Simulation summary

[r2SCAN+SOC] tetragonal ThV4O12 (I41/acd): SOC-induced valence-band spin splitting = 0.00 meV, valence-band linear Rashba/Dresselhaus spin-splitting coefficient = 0.00 eV Å, energy separation of the spin-split conduction bands = 0.00 meV, SOC-induced spin-splitting parameter α (conduction band) = 0.00 eV Å
[r2SCAN+rVV10] triclinic C26H32N2 (P-1): stiffness matrix element C44 = 6.3 GPa, stiffness matrix element C55 = 2.2 GPa, stiffness matrix element C66 = 14.4 GPa, stiffness matrix element C14 = -0.5 GPa, stiffness matrix element C15 = 1.3 GPa, stiffness matrix element C16 = -5.5 GPa
[r2SCAN+U+rVV10] rhombohedral LiTl2MoCl6 (R-3m): ab-plane hole mass = 3.6 m0, mh* along c = 23 m0
[r2SCAN] Nb7Cr (Cmmm): frequency of the lowest Γ-point optical mode (negative values denote imaginary frequencies) = 101.5 1/cm
[r2SCAN] orthorhombic BaZnTe2O7 (Ama2): maximum Pockels coefficient r_max = 1.32 pm/V, maximum electro-optic figure of merit n³r = 10.5 pm/V, highest n³r normalized by the relative permittivity in the field direction = 0.55 pm/V
[r2SCAN] cubic Ba6Mg23 (Fm-3m): site-resolved magnetic moment (Ba) = 0.03 μB
[r2SCAN] orthorhombic TbIrGe2 (Immm) (remark: 4f levels left out): computed Eg (with SOC) = 0.00 eV
[r2SCAN] CoInSn3 (C2/m): CIELAB lightness L* = 86, a* = 0.00, CIE 1976 b* coordinate = 0.00, chroma C* = 0.00
[HSE06+SOC] CaAgP (P-62m): undoped Seebeck coefficient α at room temperature (scattering rate ∝ DOS) = -264 μV/K, undoped Seebeck coefficient α at 600 K (scattering rate ∝ DOS) = -154 μV/K, undoped Seebeck coefficient α at 900 K (scattering rate ∝ DOS) = -113 μV/K
[r2SCAN] orthorhombic CaNiSi2 (Cmcm): mean on-site interatomic force constant (IFC) for Ca = 97 N/m, mean on-site interatomic force constant (IFC) for Ni = 151 N/m, mean on-site interatomic force constant (IFC) for Si = 136 N/m
[r2SCAN] trigonal MgTiTeO6 (P-31c), at 300 K: frequency at 50% cumulative lattice thermal conductivity = 75 1/cm, frequency at 90% cumulative lattice thermal conductivity = 179 1/cm
[r2SCAN+SOC] tetragonal BaLa2CdO5 (I4/mcm): SOC-induced valence-band spin splitting = 0.00 meV, valence-band linear Rashba/Dresselhaus spin-splitting coefficient = 0.00 eV Å, energy separation of the spin-split conduction bands = 0.00 meV, SOC-induced spin-splitting parameter α (conduction band) = 0.00 eV Å
[r2SCAN] TaNb4Ni4P4 (I4/m): Fermi-level density of states g(EF) in the presence of SOC = 0.41 per eV per atom, atomization energy per atom with SOC = 5.90 eV atom⁻¹
[r2SCAN+rVV10] Ca3AlSb3 (Pnma): bulk modulus B = 42.4 GPa; vs measured: bulk modulus 39.1 GPa (polycrystal, 300 K, ultrasonic sound velocities)
[HSE06] K2NaCo(CN)6 (P21/c): computed smallest direct gap = 6.86 eV, computed Eg (with SOC) = 6.85 eV
[r2SCAN] SrTaNiAs2 (F222): θD from the mean sound velocity = 230.4 K
[r2SCAN] hemihedrite (Pb10ZnCr6Si2O32F2): zz component of the Zn electric-field-gradient tensor in its principal axis system = -4.69 ×10²¹ V/m², EFG asymmetry (Zn) = 0.46, abs(CQ) for Zn = 13.8 MHz, highest ν_NQR(Zn) = 3.99 MHz, zz component of the Si electric-field-gradient tensor in its principal axis system = -1.42 ×10²¹ V/m², EFG asymmetry (Si) = 0.47
[r2SCAN] cubic CuGaAl4O8 (F-43m): magnetic moment per atom = 0.00 μB per atom
[r2SCAN+rVV10] Imm2 Cu2SnTe3(101) on P-3m1 Ge2Sb2Te5(0001): minimum atom–atom distance between film and substrate = 3.18 Å, interfacial dipole = -0.189 eV
[r2SCAN+rVV10] trigonal LiInSnCl6 (P-31c): electron effective mass in the ab plane = 1.1 m0, electron m* (∥ c) = 0.98 m0
[r2SCAN shifted to the HSE06 gap] rhombohedral zinc chloroborate (R3c): n⊥c (λ = 589 nm) = 1.74, refractive index at 589 nm for light polarized along c = 1.71
[r2SCAN] tetragonal Nb6RhPd (112) (P4/mmm): WF = 4.45 eV
[r2SCAN] CuHgSI (Pna21): modulus of rigidity = 13 GPa, Young's modulus = 34 GPa
[r2SCAN] triclinic SrCaAl2Si2N6 (P1), at 300 K: median mean free path (MFP) of heat-conducting phonons = 160 nm, median heat-carrier speed = 4.6 km/s, thermal-conductivity-weighted median phonon lifetime = 23 ps